Bi₂ScInO₆ (space group R3, no. 146) by r²SCAN => valence-band hole effective mass within the ab plane 3.6 m_0, hole effective mass along the c axis 3.1 m_0
SnS (space group P-1, no. 2) by HSE06 => ion-clamped dielectric constant 11.9, refractive index 3.45, birefringence δ 0.371, sub-bandgap reflectance 0.303, electronic polarizability 9.28 Å³ per formula unit; vs measured: SnS (Pnma): electronic permittivity 14 (single crystal, along c, 300 K, oscillator fit to polarised far-infrared reflectivity); SnS (orthorhombic): refractive index 3.6 (single crystal, infrared, extrapolated to zero wavelength, excluding lattice and free-carrier parts, infrared reflection)
U₂ZrSe₆ (space group C2/m, no. 12) by r2SCAN+rVV10 => volume 29.1 Å³ per atom
wurtzite ZnS, -2.4% [11-20] uniaxial strain by optB88-vdW => elastic strain energy 3.327 meV per atom, tension-positive uniaxial stress -2.178 GPa